Compound  Symmetry  Case  Theory  Remark  Highest Γ-point phonon frequency [cm-1]  measured
C4H8Cl2GeO2  C2/c  -  r2SCAN+rVV10  without LO-TO splitting  3120  -
cubic AgAu$_4$Pd  F$\bar{4}$3m, #216  -  EAM (force field)  without LO-TO splitting  205  -
scheelite GeO$_4$Zr  -  +1.5% biaxial strain in the (001) plane  DFT (r2SCAN)  without LO-TO splitting  771  unstrained GeO4Zr (I41/a): highest zone-centre phonon 802 cm⁻¹ (powder, Raman spectroscopy)
tetragonal Ga$_3$LaSc$_2$  P4/mmm, #123  -0.8% biaxial strain in the (001) plane  DFT-PBEsol  without LO-TO splitting  228  -
tetragonal ordered Hf$_{0.5}$Ti$_{0.5}$Au  P4mm, #99  at 5 GPa  DFT (r2SCAN)  without LO-TO splitting  266  -
monoclinic Ag$_2$CuO$_4$  P2$_1$/c, #14  -  r2SCAN+U  without LO-TO splitting  606  -
NbTi2Mo5  I4/mmm  -  PET-OMAD-S (machine-learned potential)  without LO-TO splitting  289  -
Ni3AuSi6  R-3m  -  DFT (r2SCAN)  without LO-TO splitting  417  -
tetragonal Ge$_7$Pb  P$\bar{4}$m2, #115  -  HSE12  without LO-TO splitting  288  -
tetragonal FIRb  I4/mmm, #139  -  AM05  without LO-TO splitting  270  -
monoclinic B$_2$Mg$_2$O$_5$  P2$_1$/c, #14  -  DFT (r2SCAN)  without LO-TO splitting  1558  -
rhombohedral O$_{12}$Re$_2$Sr$_4$Zn  R$\bar{3}$m, #166  -  DFT (r2SCAN)  has imaginary modes; without LO-TO splitting  867  -